Calculated properties

Q: What does r2SCAN+rVV10 give for Cs₃CeAc₃Se₈ [R3̄m, No. 166]?
A: The cesium electric field gradient (V_zz) is -9.59 ×10²¹ V/m², the Cs quadrupolar asymmetry parameter η_Q is 0.18, the magnitude of the Cs quadrupole coupling constant is 0.796 MHz, the highest nuclear quadrupole resonance frequency of cesium is 0.170 MHz, the cerium electric field gradient (V_zz) is 5.90 ×10²¹ V/m² and the Ce quadrupolar asymmetry parameter η_Q is 0.00.

Q: What does CAM-B3LYP give for In₄(P₂S₆)₃ [P2₁/c, No. 14] (on the r2SCAN+rVV10 structure)?
A: The calculated band gap is 5.25 eV.

Q: What does HSE06 hybrid DFT give for Zn₂BeTe₃ [Cc, No. 9]?
A: The calculated lowest direct bandgap is 2.82 eV, the calculated electronic band gap E_g with SOC included is 2.51 eV, the D_calc is 5.44 g/cc and the signed distance to the hull of all other phases (positive above) is 12 meV atom⁻¹.

Task: estimate the r2SCAN meta-GGA result for Sr₅Ni₂Bi [I4/mcm, No. 140].
Answer: shear modulus 13.6 GPa, elastic modulus 35.2 GPa, Poisson's ratio σ 0.29, D_calc 4.78 g/cc, bulk modulus under hydrostatic loading 28.2 GPa and universal anisotropy index (5G_V/G_R + K_V/K_R − 6) 0.45

Task: estimate the r2SCAN+rVV10 result for Ca₃BN₂I₃ [R32, No. 155].
Answer: formation energy relative to the convex hull 0.0 meV atom⁻¹, crystal binding energy relative to isolated atoms 4.64 eV/atom, D_calc 3.65 g/cc and DFT+SOC formation energy -1.637 eV/atom

Task: estimate the r2SCAN meta-GGA result for Ca2VO4Cl [Pbcm].
Answer: RMS atomic displacement (Ca, a axis, 298 K) 0.096 Å, root-mean-square displacement of calcium atoms along b at 298 K 0.084 Å, square root of the c-axis mean-square displacement (MSD) of Ca at 298 K 0.101 Å, RMS atomic displacement (V, a axis, 298 K) 0.072 Å, root-mean-square displacement of vanadium atoms along b at 298 K 0.071 Å and square root of the c-axis mean-square displacement (MSD) of V at 298 K 0.074 Å

Q: What does PET-OMat-S (machine-learned potential) give for NiSnO₃ [R3̄, No. 148] (-2.25% uniaxial strain along [11-20])?
A: The E_strain is 3.827 meV atom⁻¹ and the uniaxial tensile stress (negative in compression) is -4.616 GPa.

Task: estimate the r2SCAN meta-GGA result for Np₃PN₆ [Cmc2₁, No. 36].
Answer: net magnetization 0.80 μB per atom

Q: What does r2SCAN+rVV10 give for PtIn2Se5 [R-3m]?
A: The formation energy per atom is -0.40 eV/atom.

Q: What does r2SCAN+rVV10 with HSE06 band edges give for a Sb atom occupying a Te lattice site in sulvanite-type Cu₃TaTe₄?
A: The (0/-) thermodynamic transition level above the valence band edge is 0.27 eV and the (0/-) thermodynamic transition level below the conduction band edge is 1.45 eV.

Task: estimate the r2SCAN meta-GGA result for sodalite-type Mg₄P₆N₁₂S (remark: signs depend on the cell's orientation).
Answer: piezoelectric modulus d14 3.0 pC/N

Task: estimate the r2SCAN meta-GGA result for CuIrS2 [P21/m].
Answer: formation energy relative to the convex hull 51 meV atom⁻¹, crystal binding energy relative to isolated atoms 4.61 eV/atom, D_calc 7.26 g/cc and DFT+SOC formation energy -0.383 eV/atom

Task: estimate the r2SCAN meta-GGA result for Ta₄W₃ [Cm, No. 8].
Answer: plasma energy ħω_p 6.10 eV, rms electron group velocity at E_F 5.70 ×10⁵ m/s, λ × ρ_0 8.19 ×10⁻¹⁶ Ω m², ħω_p,min 5.04 eV, plasma frequency along the direction where it is highest 7.12 eV and figure of merit ρλ along the optimal transport axis 5.83 ×10⁻¹⁶ Ω m²

Q: What does r2SCAN+rVV10 give for Sr₂AuTe [Cmcm, No. 63]?
A: The L* is 56, the CIELAB a* is -3, the b* coordinate in CIELAB colour space is -14 and the CIE 1976 a,b chroma is 14.

Task: estimate the r2SCAN meta-GGA result for La₂Ni₂Ru [C2/c, No. 15].
Answer: Ru 4d electron count per atom (filled states) 7.4 and centre of gravity of the occupied Ru 4d states with respect to the Fermi energy -2.04 eV

Task: estimate the r2SCAN, for the best-conducting or the mean polarisation result for Sc₃Tc [P6₃/mmc, No. 194] (remark: above a zero of ε1 at 0.41 eV that is too damped to count).
Answer: lowest plasmon excitation energy (polarization-averaged or polarized along the best-conducting direction) 9.56 eV

Q: What does r2SCAN+rVV10 give for NaPrF4 [P1]?
A: The bulk elastic modulus is 75 GPa.

Q: What does r2SCAN meta-GGA give for TaVPt₆ [P4/mmm, No. 123]?
A: The ε″ (interband, 0.5 eV) is 31, the ε″ (interband, 0.75 eV) is 33, the ε″ (interband, 1 eV) is 37, the ε″ (interband, 1.25 eV) is 40, the ε″ (interband, 1.5 eV) is 33 and the ε″ (interband, 2 eV) is 35.

Q: What does HSE06 hybrid DFT give for a neutral interstitial H atom in Ba₂Sr₇ [P3̄1m, No. 162] (27-atom cell) (remark: doubtful: the cells may be in different spin or electronic states, so their differences needn't come from the stated change)?
A: The total spin magnetic moment of the cell is 1 μB and the highest spin magnetic moment among all atomic sites is 0.122 μB.

Task: estimate the r2SCAN meta-GGA result for a native O interstitial in amorphous TeO₂ (mean over sites) (remark: the same calculation in HSE06 failed its lab check; a learned potential made the glass).
Answer: (+/0) thermodynamic transition level above the valence band edge 0.21 eV, (0/-) thermodynamic transition level above the valence band edge 1.56 eV, (-/2-) thermodynamic transition level above the valence band edge 0.62 eV and (0/2-) thermodynamic transition level above the valence band edge 1.09 eV

Q: What does PET-OMAD-S (machine-learned potential) give for PtAg₃ [P6₃/mmc, No. 194]?
A: The average volume per atom is 16.1 A^3/atom.

Experiment gives Sr2InTaO6 (P21/c) a band gap of 3.84 eV (powder, diffuse reflectance).
Task: estimate the GW (G0W0@r2SCAN) result for Sr₂InTaO₆ [I4/m, No. 87].
Answer: calculated lowest direct bandgap 6.57 eV, renormalisation factor Z at the valence-band maximum 0.77, QP weight at the CBM 0.82, calculated electronic band gap E_g with SOC included 6.51 eV and calculated minimum direct band gap with spin-orbit coupling 6.51 eV

Task: estimate the r2SCAN+rVV10 result for Ag2ZnPtS4 [P1].
Answer: average volume per atom 19.3 A^3/atom

Task: estimate the r2SCAN meta-GGA result for TaNiP₂ [Pnma, No. 62].
Answer: unscreened free-electron (Drude) plasma energy 2.86 eV, lowest unscreened intraband plasma energy over electric-field directions 2.37 eV, first (lowest) plasmon energy 22.11 eV, solar absorptance α_s (opaque) 47 %, light transmittance τ_v of a 10 nm layer 26 % and energy width ΔE of the hyperbolic window 0.00 eV